Computed values

| Compound | Symmetry | Case | Method | Remark | Result | measured |
|---|---|---|---|---|---|---|
| BeSiAsP | Cc, No. 9 | - | AMSET without the carriers' screening of phonons (r2SCAN's bands fitted to HSE06's, with spin-orbit coupling) | - | mobility of electrons at 900 K by AMSET 115 cm²/(V s); peak power factor with electrons at 900 K by AMSET 64.0 μW/(cm K²); Seebeck coefficient with 10¹⁹ electrons per cm³ at 900 K by AMSET -441 μV/K; peak figure of merit with electrons at 900 K for an assumed lattice 2.24; mobility of electrons at 900 K by AMSET along the second-best axis 110 cm²/(V s); rate at which polar phonons scatter electrons in the pure crystal at 900 K 28.4 per ps | - |
| Cu5Sn | C2/m | - | Eliashberg theory (on r2SCAN's linear response, with PBEsol's spin-orbit correction) | - | Sommerfeld coefficient γ in r2SCAN, with any correction for spin-orbit coupling 5.20 mJ/(mol K²); superconducting temperature by anisotropic Eliashberg theory in r2SCAN, with any correction for spin-orbit coupling 0.0 K; electron-phonon coupling λ 0.29; superconducting temperature by isotropic Eliashberg theory 0.0 K; product of λ and the phonons' mean square energy in r2SCAN, with any correction for spin-orbit coupling 64 meV²; logarithmic mean energy of the phonons that couple in r2SCAN, with any correction for spin-orbit coupling 12.2 meV | - |
| FePt3Cu2 | Cmmm | - | r²SCAN | - | elastic constant (C11) 296 GPa; elastic constant (C12) 171 GPa; elastic constant (C13) 190 GPa; elastic constant (C22) 297 GPa; elastic constant (C23) 186 GPa; elastic constant (C33) 252 GPa | - |
| Co2Ag3Al3 | P4/mmm, No. 123 | at 5 gigapascals | HSE | - | density of states within about 0.2 eV of the Fermi level 0.237 states/eV per atom; spin polarisation near the Fermi level -9.63 %; largest spin moment on one atom 1.538 μB | - |
| Tl2P2S6 | Immm | holes | HSE06 + SOC | - | Seebeck coefficient at 300 K (doping 1e+18 per cm³) 700 μV/K; Seebeck coefficient at 300 K (doping 1e+19 per cm³) 502 μV/K; Seebeck coefficient at 300 K (doping 1e+20 per cm³) 304 μV/K; Seebeck coefficient at 300 K (doping 1e+21 per cm³) 114 μV/K | - |
| ScInS2 | P63/mmc, No. 194 | -4.5% (0001) biaxial strain | HSE | - | lattice constant a 3.570 Å; lattice constant c 15.25 Å; density 4.419 g/cm³; mean distance to the nearest neighbour 2.685 Å; shortest distance from S to its first shell of neighbours 2.546 Å; longest distance from S to its first shell of neighbours 2.546 Å | - |
| AgGe3S8F48 | C2/m, No. 12 | - | r2SCAN+rVV10 | - | shear modulus 6 GPa; Young's modulus 16 GPa | - |
| YNi4As2 | P42/mnm, No. 136 | - | r²SCAN | - | calculated band gap 0.00 eV | - |
| A-type Y2O3 | P-3m1 | interstitial Li, in the growth that favours it most | r2SCAN with HSE06 band edges | further charges may be stable | formation energy with Fermi level in mid gap 0.12 eV | - |
| BaPtP | P-6m2 | - | r²SCAN | - | calculated band gap 0.00 eV | BaPtP (P213): band gap 0 eV (a metal, no gap) |
| Cs2Ge3Br8 | C2/m | - | r2SCAN+rVV10 | - | distance to the next valence band 0.01 eV | - |
| K3Pd2O4 | Cmcm, No. 63 | - | r²SCAN | - | states at the Fermi level 0.32 per eV per atom | - |
| Ta-terminated TaN(10−11) (tungsten carbide type)/Os(0001) interface | - | - | r2SCAN+rVV10 | - | work of separation 5.11 J/m²; work of adhesion (at most twice the metal's surface energy) 5.11 J/m²; contact angle 66.3 degrees; spacing 2.34 Å | - |
| LiBi | P4/mmm, No. 123 | - | r²SCAN | - | plasma frequency 8.72 eV; rms Fermi velocity 15.0 ×10⁵ m/s; resistivity times mean free path 10.1 ×10⁻¹⁶ Ω m²; lowest plasma frequency 5.59 eV; highest plasma frequency 9.92 eV; resistivity times mean free path along best axis 8.43 ×10⁻¹⁶ Ω m² | - |
| Ca2AuGa3 | Cm, No. 8 | - | r²SCAN | - | calculated band gap 0.00 eV | - |
| Zr5Co2Ir | I4/mcm, No. 140 | - | r²SCAN | - | electrons per atom (filled shells, Zr 4d) 3.1; band centre from the Fermi level (filled shells, Zr 4d) -2.10 eV; electrons per atom (filled shells, Co 3d) 7.9; band centre from the Fermi level (filled shells, Co 3d) -1.92 eV; electrons per atom (filled shells, Ir 5d) 7.9; band centre from the Fermi level (filled shells, Ir 5d) -3.34 eV | - |
| HfTi2Ni4Sb4(1 0 1) surface | I-42m, No. 121 | Ni-terminated, with TiSb beneath | r²SCAN | - | work function 4.17 eV | - |
| Sr2CuGaO3S | P4/nmm, No. 129 | fluorine-for-sulfur substitution, at the defect's most favorable μ limit | r2SCAN with HSE06 band edges | further charges may be stable | formation energy with Fermi level at valence band top (charge +1) 0.91 eV; formation energy with Fermi level at valence band top (charge 0) 2.14 eV; formation energy with Fermi level at valence band top (charge -1) 3.20 eV | - |
| LuMgNO | P4/mmm, No. 123 | - | DFT-LDA | - | hole mass (harmonic mean over directions) 0.233 m_e | - |
| Y3CoRu2 | P4/mmm, No. 123 | - | r²SCAN | - | field gradient Vzz (Co) 0.74 ×10²¹ V/m²; field gradient's asymmetry (Co) 0.00; quadrupole coupling size (Co) 7.47 MHz; highest NQR line (Co) 1.60 MHz | - |
| amorphous Li2O/TiO2-doped TeO2 (15 mol% Li2O and 5 mol% TiO2) | - | - | r2SCAN+rVV10 | a learned potential made the glass | harmonic heat capacity (500 K) 0.495 J/(g K); harmonic heat capacity (600 K) 0.510 J/(g K) | - |
| Sm2Zn(SO4)2(TeO3)2 | P-1, No. 2 | temp. 300 K | r²SCAN | - | median speed (heat carriers) 2.3 km/s | - |
| RbK2Pb2F7 | C2/m, No. 12 | - | r2SCAN shifted to the HSE06 gap | - | refractive index at long wavelengths 1.58; electronic permittivity 2.49; refractive index at 589 nm 1.60; birefringence at long wavelengths 0.015; birefringence at 589 nm 0.015; Abbe number 34 | - |
| Cs5RbCl2Br4 | C2/m, No. 12 | - | GGA-PBEsol | - | mean electronic relative permittivity 2.594; long-wavelength refractive index (mean over directions) 1.611 | - |